Calculated properties

[PET-MAD-S 1.6 (machine-learned potential)] NiYSb [F-43m, cubic], at 2 GPa: atomic volume = 20.7 A^3/atom [experiment: NiYSb (F-43m) at ambient pressure: volume = 20.96 Å³/atom (diffraction)]
[r2SCAN+rVV10] Ru4FeHfGe2 [I41/amd, tetragonal]: atomic volume = 14.0 A^3/atom